HSE predicts that VPaO$_4$F (C2/m) has a theoretical min. direct gap of 2.54 eV and a theoretical fundamental gap including spin–orbit effects of 2.44 eV. HSE gives TiZrO$_4$ (I4$_1$/a) a theoretical min. direct gap of 5.02 eV and a theoretical fundamental gap including spin–orbit effects of 4.88 eV. In the lab, TiZrO4 (alloy, Pbcn) shows a band gap of 3.65 eV (diffuse reflectance at room temperature).